Simulation summary

Sr2Au15Sn2 (R-3m) | DFT (r2SCAN) | average interband ε₂ between 800 and 2500 nm: 44
Hf7Ir (I4/mmm) | DFT-PBEsol | softest optical mode frequency at q = 0 (negative if unstable): 60.57 cm^-1
LaPt3B (Imma) | DFT (r2SCAN) | number of electrons in occupied 5d states per La atom: 2.0 | centre of gravity of the occupied La 5d states with respect to the Fermi energy: -3.04 eV | number of electrons in occupied 4f states per La atom: 0.2 | centre of gravity of the occupied La 4f states with respect to the Fermi energy: -2.51 eV | number of electrons in occupied 5d states per Pt atom: 8.9 | centre of gravity of the occupied Pt 5d states with respect to the Fermi energy: -3.80 eV
Li2NaInCl6 (R3), -1.6% biaxial strain in the (10-10) plane | DFT (r2SCAN) | softest optical mode frequency at q = 0 (negative if unstable): 89.89 cm^-1
C6H6AgBF4N4 (Pc) | r²SCAN+rVV10 | C46: -2.0 GPa
BiSeCl (P3m1) | MS0 (remark: doubtful: it includes the strain energy of another functional's geometry) | ΔH_f: -0.62 eV/atom
Li8Mn2Pa2O11 (P1) | r²SCAN+U | calculated smallest direct gap: 1.92 eV | calculated band gap with SOC: 1.72 eV
Hf2SnSSe5 (Cm), +3% uniaxial strain along [010], other dimensions held | HSE06+D3(BJ) | calculated smallest valence-to-conduction band gap at the same k-point: 0.832 eV | strain energy: 7.848 meV atom⁻¹ | tension-positive uniaxial stress: 3.397 GPa
Zr6MoRh (I4/mmm) | DFT (r2SCAN) | 450 nm reflectance: 56 % | 550 nm reflectance: 58 % | 633 nm reflectance: 57 % | 650 nm reflectance: 56 %
CsOH·2H2O (Pca21) | DFT (r2SCAN) | minimum oxygen–hydrogen bond distance d_min: 0.97 Å | minimum cesium–oxygen bond distance d_min: 3.00 Å
MnCrN2 (I-42d) | DFT (r2SCAN) | solar absorptance at zero transmittance: 52 % | visible light transmission (VLT) through a 10 nm film: 23 % | width of the hyperbolic region: 0.00 eV | average interband ε₂ between 800 and 2500 nm: 20
MoCoNi2Si5 (I-4m2), neutral Mo-on-Co antisite, 45-atom cell | DFT (r2SCAN) (remark: doubtful: a reported test of magnetic order or of stability may not show what is said of it) | average displacement of first-nearest-neighbor atoms away from the defect site: 0.180 Å | maximum host-atom displacement Δr_max: 1.230 Å
MgCo2Al (P4/mmm) | DFT (r2SCAN) | number of electrons in occupied 3d states per Co atom: 8.0 | centre of gravity of the occupied Co 3d states with respect to the Fermi energy: -1.58 eV | number of electrons in occupied 3p states per Al atom: 2.6 | centre of gravity of the occupied Al 3p states with respect to the Fermi energy: -3.58 eV
AgMg2InS4 (I-42m), magnesium vacancy defect, in the growth that favours it most | r²SCAN with HSE06 band edges (remark: further charges may be stable) | formation energy E_f of the defect with charge +4 for a Fermi level at the top of the valence band: 2.37 eV | formation energy E_f of the defect with charge +3 for a Fermi level at the top of the valence band: 1.72 eV | formation energy E_f of the defect with charge +2 for a Fermi level at the top of the valence band: 1.55 eV | formation energy E_f of the defect with charge -1 for a Fermi level at the top of the valence band: 3.29 eV | formation energy E_f of the defect with charge -2 for a Fermi level at the top of the valence band: 4.88 eV
KSrUBr6 (P-31c) | r²SCAN+U | local magnetic moment on U: 2.79 Bohr magnetons
Pa2Co6B (Fm-3m) | DFT (r2SCAN) | ΔH_f: -0.26 eV/atom
Ba4Hf3O10 (I4/mmm) | DFT (r2SCAN) | gravimetric heat capacity (T = 300 K): 0.291 J/(g K)
Hf5Ge3 (10-10) (P63/mcm) deposited on YNiSb (110) (F-43m) | r²SCAN+rVV10 with HSE06 band edges (remark: this method failed a lab check: a barrier's change between two metals on one substrate) | electron Schottky barrier: 0.191 eV | hole Schottky barrier: 0.209 eV
BaAu2SnSe3S (P1), holes | r²SCAN + SOC (remark: The undoped crystal's own electrons and holes change the coefficient by 10 μV/K or more up to 10¹⁸ per cm³ at 900 K, and the second set's often at heavier doping and lower temperature too. Those values hang on the gap, and on giving electrons and holes the same relaxation time. r2SCAN usually makes a gap too narrow. HSE06 gives these bands a gap of 1.29 eV) | thermoelectric power at 600 K and a carrier density of 1e+18 cm⁻³: 529 μV/K | thermoelectric power at 600 K and a carrier density of 1e+19 cm⁻³: 333 μV/K | thermoelectric power at 600 K and a carrier density of 1e+20 cm⁻³: 149 μV/K | thermoelectric power at 600 K and a carrier density of 1e+21 cm⁻³: 35 μV/K
tricalcium tungstate (R-3) | r²SCAN+U | volume: 13.9 Å³ per atom; vs experiment: Ca3WO6 (P21/c): volume 12.91 Å³/atom (diffraction)
SrHgPaCl6 (P-31c) | r²SCAN+rVV10 | abs(C_Q) for Cl: 5.82 MHz | highest nuclear quadrupole resonance frequency of chlorine: 3.03 MHz
Sr2Zn5Si3 (P4mm) | DFT (r2SCAN) | shear modulus of elasticity: 50.0 GPa | E-modulus: 121 GPa | Poisson's ratio: 0.21 | density: 5.10 g/cm3 | inverse volume compressibility: 69.6 GPa | universal anisotropy: 0.06
Hf3FeGa3 (C2/m) | DFT (r2SCAN) | N(E_F) including spin-orbit coupling: 0.44 per eV per atom
NiTeO4 (P21/c) | r²SCAN+U | C44: 140 GPa | C55: 104 GPa | C66: 129 GPa | C15: 34.0 GPa | C25: -25.9 GPa | C35: 22.5 GPa
a-Al2O3–AlRu interface | DFT (r2SCAN) (remark: a learned potential made the glass; this method failed a lab check: effective work function on HfO₂) | effective metal work function: 3.817 eV
La2AsTe (R-3m) | r²SCAN+rVV10 | N(E_F) including spin-orbit coupling: 0.44 per eV per atom
C2Cl4S2 (P21/c), at 1.5 GPa | r²SCAN+D3(BJ) | maximum distance from S to its first-shell neighbors: 1.819 Å | volume change: -9.763 %
C2H10Ce2F10N2 (C2/c) | r²SCAN+rVV10 | effective hole mass parallel to b: 14 m0 | hole band mass in a direction inclined at 3° to [100]: 14 m0 | hole effective mass at 3° from the c* axis: 19 m0
Sc2CoNi (Fm-3m) | r²SCAN+rVV10 | ΔH_f: -0.39 eV/atom
painite (CaAl9ZrO15(BO3)) | r²SCAN shifted to the HSE06 gap | static refractive index n(0): 1.75 | optical dielectric constant: 3.07 | refractive index at a wavelength of 589 nm: 1.77 | long-wavelength refractive-index anisotropy: 0.025 | Δn at 589 nm: 0.027 | Abbe's number: 71; vs experiment: refractive index 1.787 (painite, at 589 nm, least principal value), size of the birefringence 0.029 (painite, single crystal, at 589 nm)
LiSH·H2O (C2/m) | r²SCAN+rVV10 | bandgap pressure coefficient α_P: 144 meV/GPa | calculated band gap volume deformation potential: -3.07 eV | calculated dE_g^dir/d ln V: -2.34 eV | inverse volume compressibility: 21.4 GPa
wurtzite gallium nitride (P63mc) | DD-r²SCANH | calculated band gap E_g: 3.55 eV; vs experiment: band gap 3.4 eV (wurtzite, at Γ)